DFT results

In2GaAsP2 [Cc], (010) surface, 6.2 Å film by HSEsol → surface ionization energy 5.70 eV
Y2ScAlO6, (11-20) film, about 8 Å thick, with S for the outermost O by optB88-vdW → ionization potential 7.46 eV
barium orthostannate, thin film exposing the (001) face, around 13 angstroms thick, outermost barium swapped out for lead by PBEsol → ionization potential 4.80 eV
InAlO3 [R3m], (11-20) surface, 6.5 Å film by PBEsol → surface ionization energy 6.60 eV
Sc2AlF9 [P-3m1, #164], (10-12) face by r²SCAN → surface ionization energy 10.14 eV
cadmium bromide, free-standing 2D crystal, bilayer, 0° twist, Br atop Br by HSE06 → ionization potential 8.04 eV
Cd2In2O5 [P-3m1], sheet, 2 layers by HSE06@PBE → surface ionization energy 8.87 eV
CaHfO2F2 [R3m, #160], (11-20) face, 3.7 Å thick layer by PBE → surface ionization energy 5.86 eV
MoSeTe, free-standing 2D crystal, bilayer, 0° twist, Se at the hollow site by PBE+D3(BJ) (remark: doubtful) → ionization potential 4.12 eV
2H-tungsten disulfide, free-standing 2D crystal, 3 layers thick by rev-vdW-DF2 → surface ionization energy 5.43 eV [observed: WS2 (R3m): surface ionisation energy = 5.74 eV (film, 1 layer)]
ordered In0.5Ga0.5Te, free-standing 2D crystal by LDA (remark: doubtful) → ionization potential 5.49 eV
HfSSe [P21/m], sheet, 1 layer by r²SCAN+D3(BJ) → surface ionization energy 6.18 eV
AgBiO2 [C2/m, #12], (010) face, 8.8 Å thick layer by PBE+D3(BJ) → surface ionization energy 4.54 eV
ordered Mg0.5Zn0.5O, thin film exposing the (001) face, ca. 11 Å thick by WC → ionization potential 4.53 eV
AlBN2 [Cm, #8], (010) face, 5.3 Å thick layer by HSE06@PBE → surface ionization energy 5.91 eV
wurtzite magnesium telluride [P63mc, #186], (10-10) face, 15.8 Å thick layer by PBEsol → surface ionization energy 5.88 eV
InGaPSb [R3m, #160], (11-20) face, 4.2 Å thick layer by PBE+D3 → surface ionization energy 5.12 eV
ordered GaSe0.75S0.25, free-standing 2D crystal by SCAN → ionization potential 6.21 eV
Sc3AlN4 [C2/m], (010) surface, 4.6 Å film by HSE03 → surface ionization energy 3.91 eV
wolframite-type scandium tantalate, (010) face, 5.7 Å thick layer by r²SCAN → surface ionization energy 7.55 eV
magnesium metasilicate [C2/m, #12], (001) face, 22.2 Å thick layer by LDA → surface ionization energy 6.40 eV
HoTiTaO6 [Pna21, #33], (210) face by r²SCAN (remark: 4f levels left out) → surface ionization energy 6.21 eV
tungsten diselenide, free-standing 2D crystal, biaxially strained in plane by +1% by PBE → ionization potential 5.10 eV
barium aluminum tantalate [Fm-3m, #225], (110) face by r²SCAN → surface ionization energy 6.03 eV